Within first-order quasi-harmonic phonons in HSE06 (with r²SCAN's k-mesh correction), Sr2CdAs2 in Cmc21 is found to have a HSE06 volume at 300 K including vibrational effects of 29.48 Å³/atom and a degree of cancellation of the positive part of the thermal expansion by negative-γ phonon modes at 300 K with the HSE06 hybrid functional of 3 %. Measurements on it find a volume of 28.52 Å³/atom (150 K, diffraction).